Simulation summary

compound & symmetry & measured & theory & remark & formation energy per atom [eV per atom] \\
\hline
Mg6PdBi2 & P-62m & - & r²SCAN & - & -0.34 \\
InSrAs & P$\bar{6}$m2 & - & PET-OMAD-S (machine-learned potential) & - & -0.58 \\
Mo$_{3}$SiC & Cmcm & - & r²SCAN & - & -0.20 \\
Mo$_{2}$NbHfC$_{4}$ & Cmmm & - & r²SCAN+SOC & - & -0.40 \\
Nb3Rh & Pm-3n & - & GGA-PBEsol & - & -0.29 \\
BeHg$_{2}$STe$_{2}$ & I$\bar{4}$m2 & - & r²SCAN & - & -0.27 \\
BiY$_{2}$O$_{2}$ & I4/mmm & - & LDA & - & -3.01 \\
LiCaN & Pnma & formation enthalpy -217 kJ/mol (powder, high-temperature oxide melt drop solution calorimetry) & HSE06 & - & -0.63 \\
magnesiochromite (magnesium chromite) & - & formation enthalpy -1784 kJ/mol (298.15 K, assessed experimental thermochemistry) & r²SCAN & - & -2.64 \\
Ba$_{4}$SbTe$_{2}$Cl & I4/mmm & - & N12 & doubtful: it includes the strain energy of another functional's geometry & -1.55 \\
Pt$_{3}$Ti$_{2}$Si$_{4}$ & Cmce & - & r²SCAN & - & -0.72 \\
Er5Co2Te2 & Cmcm & - & r²SCAN & - & -0.79 \\
Ca2SBr2 & Pnma & - & r²SCAN+rVV10 & - & -2.28 \\
In$_{3}$Ta & I4/mmm & - & r²SCAN & - & 0.17 \\
Ti4PdPt & P4/mmm & - & r²SCAN & - & -0.60 \\
Sr6SSe3Te2 & C2/m & - & AM05 & doubtful: it includes the strain energy of another functional's geometry & -1.90 \\